Computed values

| crystal | space group | case | experiment | functional | remark | result |
|---|---|---|---|---|---|---|
| Cd6ZnTe7 | R3m | - | - | Stillinger-Weber (force field) | - | atomic volume 33 Å³ per atom |
| V2Se3 | P-1 | (100)-oriented surface, slab thickness = 12.3 Å | - | r2SCAN meta-GGA | not the ground state | theoretical bandgap 0.0 eV |
| Mn3Ni12Sb | P4/mmm | - | - | r2SCAN meta-GGA | - | mean Bader effective charge Q_B of Mn 0.68 e; mean Bader effective charge Q_B of Ni -0.20 e; mean Bader effective charge Q_B of Sb 0.32 e |
| YIrH3 | Cmcm | - | - | r2SCAN meta-GGA | - | ρλ figure of merit along the worst transport axis 917 ×10⁻¹⁶ Ω m² |
| Hg2CdSe3 | Cc | - | - | r2SCAN+rVV10 | - | modulus of elasticity in shear 13.1 GPa; Young's modulus 36.3 GPa; Poisson coefficient 0.39; crystallographic density D_x 7.21 g/cm3; B 53.5 GPa; elastic anisotropy (universal index) 1.5 |
| ordered Ta0.5Nb1.5CSb | P3m1 | - | - | mBEEF | - | D(E) averaged from about 0.2 eV below to about 0.2 eV above E_F 0.522 states/eV per atom |
| Ba5Cr3O13 | P2_1 | - | - | r2SCAN+U | - | N_V (300 K) 8.4e+20 per cm³; ΔE to next VB (same spin) 0.00 eV; absolute VBM↑–VBM↓ separation 0.75 eV |
| Sb2Se3 | P21/c | (010) surface, ending in Se over Se and 2 Sb, from the bulk band edges | Sb2Se3 (orthorhombic, Pbnm setting, Pnma): surface ionisation energy 5.13 eV ((100) face, XPS valence band edge and secondary electron cut-off) | HSE06 hybrid DFT | - | valence band maximum below the vacuum level 5.5 eV |
| Ba2TiTaO6 | Fm-3m | Hf_{Ta}, substitution level 1/4 | - | HSE06 hybrid DFT | - | D(E) averaged from about 0.4 eV below to about 0.4 eV above E_F 0.181 states/eV per atom |
| CoBe3 | I4/mmm | - | - | r2SCAN meta-GGA | - | m(Co) 1.07 μ_B |
| amorphous Co81B19 | - | - | - | r2SCAN meta-GGA | a learned potential made the glass | harmonic phonon specific heat at 100 K 0.224 kJ/(kg K); harmonic phonon specific heat at 150 K 0.319 kJ/(kg K); harmonic phonon specific heat at 200 K 0.375 kJ/(kg K); harmonic phonon specific heat at 250 K 0.410 kJ/(kg K); harmonic phonon specific heat at 300 K 0.433 kJ/(kg K); harmonic phonon specific heat at 400 K 0.460 kJ/(kg K) |
| Na4ZnO3 | Cc | - | - | r2SCAN meta-GGA | - | ion-clamped dielectric constant 3.06; lowest optical phonon frequency at Γ 54 1/cm; max. Gamma-point phonon frequency (incl. LO/TO splitting) 596 1/cm; average polar-mode frequency ⟨ω⟩ 94 1/cm |
| Ca2Au3Zn4In | P-4m2 | - | - | r2SCAN meta-GGA | - | 5d orbital population per Au atom (occupied states) 9.8; occupied Au 5d band center relative to the Fermi level -4.98 eV; 3d orbital population per Zn atom (occupied states) 10; occupied Zn 3d band center relative to the Fermi level -7.58 eV; 5s orbital population per In atom (occupied states) 1.6; occupied In 5s band center relative to the Fermi level -5.73 eV |
| RbMoO3(IO3) | Pna21 | C on O's site, site 4a at 0.06 0.52 0.97 | - | r2SCAN with HSE06 band edges | further charges may be stable | zero-phonon line for hole capture in charge state +2 2.18 eV; Franck–Condon shift for hole capture at charge +2 1.61 eV; avg. phonon energy (h⁺ capture at q = +2) 58 meV; classical activation barrier to radiationless hole capture at a centre of charge +2 0.05 eV |
| Hf3Ni3As4 | I-43d | - | - | r2SCAN meta-GGA | - | V_zz(Hf) 14.2 ×10²¹ V/m²; EFG asymmetry parameter η at the Hf site 0.00; size of the Hf NMR quadrupolar coupling C_Q 1154 MHz; maximum hafnium nuclear quadrupole resonance (NQR) frequency 247 MHz; V_zz(Ni) 1.18 ×10²¹ V/m²; EFG asymmetry parameter η at the Ni site 0.00 |
| TlNbI3Br3 | R3 | - | - | G0W0 from r2SCAN (with r2SCAN's spin-orbit coupling added) | - | theoretical smallest direct gap from G0W0 with spin-orbit coupling 1.56 eV; theoretical G0W0+SOC direct–fundamental gap difference 0.00 eV |
| CaPdIn4 | Cmcm | - | - | r2SCAN meta-GGA | - | plasma frequency 5.3 eV; rms Fermi velocity 0.90 ×10⁶ m/s; spin-summed density of states at the Fermi energy 0.31 per eV per atom; λ_e-ph 0.37; λ_tr 0.37; λ_tr-weighted median phonon energy 9.1 meV |
| YRh2B2C | I4/mmm | pressure: 20 GPa | - | HSE06 hybrid DFT | - | lowest optical phonon frequency at Γ (imaginary shown as negative) 125.5 1/cm |
| Ag3Zn12Ga | P4/mmm | - | - | r2SCAN meta-GGA | - | crystallographic density D_x 8.19 g/cm3 |
| Ba3Rh7B2 | R-3m | - | - | r2SCAN meta-GGA | - | total magnetic moment per atom 0.0 μB per atom |
| C16H8N6 | P2_1/c | - | - | r2SCAN+rVV10 | - | convex hull distance ΔE_hull 347 meV per atom; cohesive energy 5.49 eV per atom; crystallographic density D_x 1.48 g/cm3 |
| CdMn3Br8 | R-3m | absolute temperature 300 K | - | r2SCAN+U+rVV10 | - | a-axis lattice thermal conductivity of a single 100 nm grain 2.0 W m⁻¹ K⁻¹; b-axis κ_ph within one 100 nm crystallite 2.0 W m⁻¹ K⁻¹; lattice thermal conductivity κ_L of an individual 100 nm crystallite along the c axis 0.47 W m⁻¹ K⁻¹ |
| GdV(PO4)2 | C2 | absolute temperature 600 K | - | r2SCAN+U | - | size of cubic forces relative to harmonic forces in per cent for classical thermal motion 19; percentage of the inverse lifetime of heat-carrying phonons due to four-phonon collisions 14; percentage contribution of tunneling to thermal conductivity 27 |
| Li2PmSmSe4 | P2/m | - | - | r2SCAN meta-GGA | - | hole effective mass along a* 0.34 m0; effective hole mass parallel to b 1.9 m0; c-axis hole mass m_h,c 1.9 m0 |